DFT results

According to r2SCAN+rVV10, LuTeF in Cmcm, #63 has a ρ of 7.72 g/cm^3, a formation energy with respect to competing phases of 41 meV/atom and a cohesive energy (E_coh) of 5.46 eV atom⁻¹.
According to DFT (r2SCAN), Cs2TlF5 in Cmcm, #63 has a net magnetization of 0.0 μ_B/atom.
At the DFT (r2SCAN) level, Ru6IrB3 in P6_3mc, #186 shows a ρ of 12.09 g/cm^3, a formation energy with respect to competing phases of 101 meV/atom, a cohesive energy (E_coh) of 6.48 eV atom⁻¹ and a density of states at the Fermi level of 0.73 per eV per atom.
At the DFT-PBEsol level, La2Ni5H8 in P321, #150 shows a volume of 10 Å³ per atom.
At the DFT (r2SCAN) level, TlPbO3 in R3c, #161 shows a smallest eigenvalue of the plasma frequency tensor of 2.17 eV, a fraction of incident solar radiation absorbed by a flat surface of 74 %, a visible light transmission (VLT) at 200 nm film thickness of 13 %, a reflectance at 633 nm of 13 %, a −Re(ε)/Im(ε) at a wavelength of 633 nm of 0.00 and a ΔR between polarizations at 633 nm of 2 points.
As measured, Fe2B (I4/mcm) has a density of 7.3 g/cm³ (tetragonal). At the DFT (r2SCAN) level, CuAl2-type Fe2B shows a ρ of 7.41 g/cm^3, a formation energy with respect to competing phases of -28 meV/atom, a cohesive energy (E_coh) of 5.42 eV atom⁻¹ and a density of states at the Fermi level of 0.50 per eV per atom.
In the lab, BaTi2O5 (C2/m) shows a volume of 12.68 Å³/atom (diffraction). At the DFT (r2SCAN) level, BaTi2O5 in C2/m, #12 shows a volume of 13 Å³ per atom.
At the DFT-PBE level, PrFe4Si2 in Cmmm, #65 shows a ρ of 6.78 g/cm^3, a formation energy with respect to competing phases of 76 meV/atom and a density of states at the Fermi level of 0.94 per eV per atom.